First-principles data

When BiInSe3 (alloy, R-3m) is measured, the band gap is 0.85 eV (film, optical). We ran GW (G0W0 from r²SCAN) on BiInSe3 (space group Cmc21) and found that its calculated direct band gap is 1.92 eV, its QP weight at the VBM is 0.76, its quasiparticle residue at the bottom of the conduction band is 0.78, its calculated electronic band gap E_g with SOC included is 1.26 eV and its calculated min. direct gap (incl. SOC) is 1.63 eV.